Simulation summary

## Zr2IBrCl2 (space group Pm)
r2SCAN+rVV10 results
volume: 24.9 Å³ per atom

## NaHfZrN3 (space group C2/m)
r2SCAN, of the electrons alone results
refractive index: 2.947
birefringence: 0.092

## TaWTi2 (space group Fm-3m)
PET-MAD-S 1.6 (machine-learned potential) results
energy of formation: 0.07 eV per atom

## elpasolite Cs2NaYF6 (space group Fm-3m)
hybrid DFT (HSE06) results
static permittivity: 8.7

## ZrAs2 (space group Pnma)
DFT-PBE results
lattice constant a: 6.853 Å
lattice constant b: 3.719 Å
lattice constant c: 9.126 Å
density: 6.884 g/cm³
mean distance to the nearest neighbour: 2.742 Å
shortest distance between two atoms: 2.602 Å
expt.: a = 6.801, b = 3.688, c = 9.033 Å (orthorhombic PbCl2-type, Pnma setting, quoted from earlier crystallographic work, on the paper's own axes)

## β-cristobalite-type GeO2 (space group I-42d)
DFT-PBE results
theoretical smallest direct gap: 4.120 eV
expt.: GeO2 (rutile, P42/mnm): band gap = 4.68 eV (10 K, optical absorption)

## WSiC2 (space group P-4m2)
SCAN results
density of states within about 0.2 eV of the Fermi level: 0.653 states/eV per atom
mean Fermi velocity: 4.190 10⁵ m/s

## Sc2PbTe (space group P-6m2)
PBEsol, harmonic results
lowest optical phonon at Γ (negative if imaginary) by PBEsol: 87 cm⁻¹
highest phonon at Γ without the LO shift by PBEsol: 229 cm⁻¹
lowest phonon among the waves that double the cell (negative if imaginary) by PBEsol: 52 cm⁻¹
most imaginary phonon (negative, or 0 if there is none) by PBEsol: 0 cm⁻¹
top of the phonon spectrum by PBEsol: 229 cm⁻¹
mean phonon frequency by PBEsol: 135 cm⁻¹

## ZrCu (space group Pm-3m), +0.75% biaxial strain in the (001) plane
DFT (LDA) results
theoretical band gap: 0.00 eV

## SnSiO4 (space group C2221), (110) facet, 15.3 Å film
DFT (r2SCAN) results
surface energy: 0.61 J/m²

## cubic antiperovskite K3BrO
DFT-PBEsol results
shear modulus (Hill average): 14.03 GPa
Young's modulus (Hill average): 34.68 GPa
elastic constant C11: 49.20 GPa
elastic constant C12: 8.18 GPa
elastic constant C44: 10.84 GPa

## Ba3BiN (space group Pm-3m)
r2SCAN+rVV10 results
net moment: 0.00 μB per atom

## LiPbF3 (space group R3c)
r2SCAN+rVV10 results
net moment: 0.00 μB per atom

## K8Sb2O9 (space group C2/m)
DFT (r2SCAN) results
theoretical least direct gap: 1.07 eV

## Fe2VSi (space group Fm-3m)
DFT (r2SCAN) results
largest atomic moment: 1.45 μB
magnetisation: 0.00 T
size of the spin polarisation at Fermi level: 0.0 %
lead of parallel spins over the best other order: -92 meV per magnetic atom

## YGa2 (space group P6/mmm)
PET-OMAD-S (machine-learned potential) results
remark: without LO-TO splitting
top optical phonon: 275 cm⁻¹

## ZrTiRh4Sn2 (space group P4/mmm)
DFT (r2SCAN) results
density: 10.09 g/cm³
cohesive energy: 5.64 eV/atom
states at Fermi level: 0.51 per eV per atom

## TiNbC (space group P3m1)
vdW-DF-cx results
density of states within about 0.2 eV of the Fermi level: 0.943 states/eV per atom
mean Fermi velocity: 2.683 10⁵ m/s

## RbCu4Sn2 (space group R-3m)
DFT (r2SCAN) results
theoretical band gap: 0.00 eV

## MnCrSe2Br (space group Pnma)
DFT (r2SCAN) results
volume: 22.4 Å³ per atom

## CsCo2F7 (space group Pbam)
DFT (r2SCAN) results
density: 4.23 g/cm³
energy above competing phases: 19 meV/atom
cohesive energy: 3.99 eV/atom

## ScAu2Cd (space group Fm-3m)
DFT (r2SCAN) results
net moment: 0.00 μB per atom

## fluorite-type PtGa2 (space group Fm-3m)
DFT (r2SCAN) results
energy of formation: -0.64 eV per atom

## Ba2CuWO6 (space group Fm-3m)
DFT-PBEsol results
density: 7.769 g/cm³
mean distance to the nearest neighbour: 2.136 Å
lattice constant a: 8.085 Å
mean distance from the Cu site to its 6 nearest neighbours: 2.110 Å

## KBaScF6 (space group P3)
DFT (r2SCAN) results
remark: without LO-TO splitting
top optical phonon: 506 cm⁻¹

## YScInN3 (space group I4mm)
DFT-PBEsol results
mean electron mass: 0.27 electron masses

## KRuWO6 (space group P4/nmm)
DFT (r2SCAN) results
theoretical band gap: 0.86 eV

## cubic double perovskite BaBiO3
r2SCAN+rVV10 results
volume: 16.5 Å³ per atom
expt.: volume = 16.90 Å³/atom (diffraction)

## BaCoON (space group P31)
r2SCAN linear response, mean field results
mean-field Néel temperature by linear response: 2021 K

## ScB3C3 (space group Pm-3n)
DFT-PBE results
density: 3.57 g/cm³
energy above competing phases: 445 meV/atom
cohesive energy: 6.57 eV/atom
states at Fermi level: 0.29 per eV per atom

## Li2MnGe (space group P4/nmm)
DFT-PBE results
density: 4.16 g/cm³
energy above competing phases: 26 meV/atom
cohesive energy: 2.96 eV/atom
states at Fermi level: 0.11 per eV per atom

## TaNbRu2 (space group P4/mmm)
DFT (r2SCAN) results
resistivity times mean free path, ρλ (in the basal plane): 8.222 10⁻¹⁶ Ω m²
resistivity times mean free path, ρλ (along c): 8.195 10⁻¹⁶ Ω m²